DFT results

According to r²SCAN+U, CoSiO3 (Pbca) has a cell volume per atom of 10.6 Å3/atom. Experimentally, it has a volume of 10.62 Å³/atom (diffraction).

According to r²SCAN+U, MnV2O5 (No. 63) has a rigidity modulus of 65.3 GPa, a modulus of elasticity in tension of 173 GPa, a Poisson coefficient of 0.33, a mass density of 4.30 g/cm³, an inverse volume compressibility of 165 GPa and an elastic anisotropy (universal index) of 0.37.

At the DFT (r2SCAN) level, Mg5In4 (I4/mmm) shows a volume-normalised absorption cross-section of a small spherical particle in water over 400–700 nm of 4.5 μm²/μm³ and a volume-normalised absorption cross-section of a small spherical particle in water over 700–1350 nm of 1.5 μm²/μm³.

At the r²SCAN+U level, CaCrSi4O10 (P4/ncc) shows a C11 of 217 GPa, a C12 of 96.5 GPa, a C13 of 62.3 GPa, a C33 of 129 GPa, a C44 of 18.4 GPa and a C66 of 70.7 GPa.

According to r²SCAN+rVV10 with HSE06 band edges, the point defect P_Se in CsAsSe2 (No. 61) (Wyckoff 8c, x = 0.02, y = 0.63, z = 0.72) (remark: further charges may be stable) has an E_ZPL (electron capture, initial charge 0) of 1.06 eV, an E_rel (e⁻ capture at q = 0) of 0.45 eV, a ⟨ħω⟩ (e⁻ capture, initial q = 0) of 17 meV, a lower-bound Huang-Rhys factor for capture of an electron by the defect with charge 0 of 26.8, a classical activation energy for non-radiative electron capture by a centre of charge 0 of 0.20 eV and a free-to-bound emission peak (radiative electron capture, initial q = 0) of 0.60 eV.

According to DFT (r2SCAN), Hf2RuSi2 (No. 71) has a lowest optical phonon frequency at Γ (imaginary shown as negative) of 130.0 cm-1.

At the DFT (r2SCAN) level, Y4ScRh5 (No. 123) shows a ρλ product along the least favorable axis of 17.2 ×10⁻¹⁶ Ω m².

At the r²SCAN+rVV10 level, (H3O)UVO6 (No. 14) shows an in-plane conduction-band effective mass of 3.8 m_e, a density-of-states mass of conduction electrons of 7.8 m_e, an effective conduction band density of states (300 K) of 5.4e+20 cm⁻³, an energy difference between the first and second conduction bands of 0.00 eV, a hole eff. mass of 3.5 m_e and a hole effective mass parallel to the layers of 3.7 m_e.

According to r²SCAN+rVV10, Cs3BS3 (P21/c) has a 5p orbital population per Cs atom (occupied states) of 6.0, a mean energy of the filled cesium 5p states measured from the valence band edge of -8.30 eV, a 2p orbital population per B atom (occupied states) of 2.3, a 3p orbital population per S atom (occupied states) of 4.9 and a mean energy of the filled sulfur 3p states measured from the valence band edge of -1.69 eV.

According to r²SCAN+rVV10, C7H4IN (No. 14) has an E_hull of 377 meV/atom, a cohesive energy E_c of 5.20 eV/atom, a mass density of 2.23 g/cm³ and a formation enthalpy with spin-orbit coupling of 0.148 eV/atom.

At the DFT (r2SCAN) level, CdHgSTe (No. 25) (biaxially strained by -0.8% in the (001) plane) shows a lattice parameter a of 4.401 Å, a unit cell dimension b of 4.404 Å, a c lattice constant of 12.40 Å, a mass density of 6.530 g/cm³, an average nearest-neighbor distance of 2.666 Å and a shortest Cd–neighbor distance in the first coordination shell of 2.566 Å.

At the DFT (r2SCAN) level, La2ZnIrO6 (No. 148) shows an E_hull of 25 meV/atom, a cohesive energy E_c of 5.82 eV/atom, a mass density of 8.40 g/cm³, a formation enthalpy with spin-orbit coupling of -2.481 eV/atom and an E_coh (SOC) of 5.74 eV/atom.

At the r²SCAN+U level, a (311) slab of KNiSbO4 (No. 8) shows a surface formation energy of 0.63 J/m2.

According to r²SCAN+rVV10, PtBi4 (No. 15) has a minimum platinum–bismuth bond distance d_min of 2.74 Å.

According to DFT (r2SCAN), CdZn5O6 (No. 156) has a lattice parameter a of 3.275 Å, a c lattice constant of 16.10 Å, a mass density of 5.942 g/cm³ and an average nearest-neighbor distance of 1.980 Å.

At the DFT (r2SCAN) level, Ho4CoCd (F-43m) (remark: metallic, and in good metals electrons carry most of the heat) shows a B/G ratio of 2.32, a longitudinal wave velocity of 3.23 km/s, a transverse speed of sound of 1.69 km/s, an average sound velocity of 1.89 km/s, a θ_Debye of 194 K and a minimum lattice thermal conductivity of 0.44 W/mK.